Calculated properties

r2SCAN with HSE06 band edges predicts that interstitial N in Ca6GaN5 in P63/mcm (in the growth that favours it most) (remark: further charges may be stable) has a formation energy with Fermi level in mid gap of 1.31 eV.

DFT-r2SCAN predicts that cubic VMn2Ir in Fm-3m, #225 has a volume of 14 Å³/atom.

DFT-r2SCAN predicts that tetragonal Hf2RuAu in P4/mmm, #123 has a formation energy of -0.6 eV/atom.

DFT-r2SCAN gives monoclinic Li3Mn2USe6 in C2/m, #12 an energy above hull of 0.0 meV/atom, a cohesive energy of 3.94 eV/atom, a density of 5.57 g/cm³ and a formation energy with spin-orbit coupling of -1.291 eV/atom.

r2SCAN+U+rVV10 shifted to the HSE06 gap predicts that orthorhombic WSF4 in Pca2_1, #29 has a refractive index at long wavelengths of 1.87, an electronic permittivity of 3.51, a refractive index at 589 nm of 1.94, a birefringence at long wavelengths of 0.254, a birefringence at 589 nm of 0.303 and a Abbe number of 17.

DFT-r2SCAN predicts that triclinic Ca23SnW7PoO48 in P-1, #2 has a net magnetic moment of 0.0 μB/atom.

DFT-r2SCAN gives rhombohedral BaAgIn2 in R-3m, #166 an absorption of a small sphere in water (400 to 700 nm) of 18 μm²/μm³ and an absorption of a small sphere in water (700 to 1350 nm) of 8.6 μm²/μm³.

DFT-r2SCAN predicts that orthorhombic La2CoC in Immm, #71 has a largest atomic moment of 0.44 μB, a magnetisation of 0.00 T, a size of the spin polarisation at Fermi level of 0.00 % and a lead of parallel spins over the best other order of -42 meV per magnetic atom.

rVV10 gives monoclinic C3IN in P2_1/m, #11 a lowest optical phonon at the zone centre (negative if imaginary) of 34.30 cm⁻¹.

DFT-HSE06 predicts that Si replacing Al (Si_Al) (6-fold site) in rhombohedral Ba3Mg2Al7 in R-3m, #166 (site fraction 1/28) has a density of states within about 0.4 eV of the Fermi level of 0.384 states/eV per atom.

DFT-r2SCAN gives hexagonal MnNiSi in P-62m, #189 a formation energy of -0.5 eV/atom.

DFT-r2SCAN predicts that Y4PtS2 in Cmcm has a log moment slope with log volume of 1.80 and a hydrostatic bulk modulus of 81.9 GPa.

r2SCAN+rVV10 predicts that monoclinic KB5O7(OH)2·H2O in P2_1/c, #14 has an energy above hull of 0.0 meV/atom, a cohesive energy of 5.69 eV/atom and a density of 2.20 g/cm³.

r2SCAN+rVV10 gives monoclinic Ca3OTe2 in C2/c, #15 an energy above hull of 61 meV/atom, a cohesive energy of 4.73 eV/atom, a density of 4.03 g/cm³ and a formation energy with spin-orbit coupling of -2.311 eV/atom.

When BiSBr (Pnma) is measured, the smallest direct gap is 1.97 eV (nanostructure, diffuse reflectance). HSE06@PBE predicts that demicheleite-(Br) (bismuth sulfobromide) (+2.4% equibiaxial strain in (010)) has a theoretical smallest direct gap of 2.877 eV.

DFT-r2SCAN predicts that monoclinic Sr2Pd2Pb in C2/c, #15 has a formation energy of -0.7 eV/atom.

r2SCAN+rVV10 predicts that orthorhombic UGeTe4 in Cmc2_1, #36 has a net magnetic moment of 0.0 μB/atom.

r2SCAN + spin-orbit coupling gives holes in orthorhombic La2OTe2 in Ibam, #72 (remark: The undoped crystal's own electrons and holes change the coefficient by 10 μV/K or more up to 10¹⁸ per cm³ at 600 K and up to 10¹⁹ at 900 K, and the second set's often at heavier doping and lower temperature too. Those values, of which some even have their sign reversed, hang on the gap, and on giving electrons and holes the same relaxation time. r2SCAN usually makes a gap too narrow. HSE06 gives these bands a gap of 0.59 eV) a highest power factor over relaxation time (with a coefficient of at least 100 microvolt per K, 600 K) of 8.6 ×10¹⁰ W/(m K² s).

r2SCAN+rVV10 with HSE06 band edges predicts that F replacing Te (F_Te) in orthorhombic BaY2Te4 in Pnma, #62 (Wyckoff position 4c at (0.37, 0.25, 0.53), growth conditions giving the defect its lowest formation energy) has a formation energy with Fermi level in mid gap of 0.77 eV.

DFT-r2SCAN gives tetragonal LaRhAl4Ge2 in P4/mmm, #123 a quadrupole coupling size (Ge) of 23.7 MHz and a highest NQR line (Ge) of 3.96 MHz.

DFT-r2SCAN gives RbK2GdF6 in C2/m a net magnetic moment of 0.7 μB/atom.

HSE06+D3 predicts that tetragonal Bi15O16Te2Cl15 in P4mm, #99 has a theoretical band gap of 1.8 eV.

DFT-r2SCAN gives CdGa4P4S in R3m (at 300 K) a frequency below which heat is carried in 100 nm grains (50%) of 94 cm-1 and a frequency below which heat is carried in 100 nm grains (90%) of 157 cm-1.

DFT-HSE06 predicts that Ca replacing Zr (Ca_Zr) in monoclinic zirconia in P2_1/c, #14 has a net spin moment (charge -2) of 0 μB.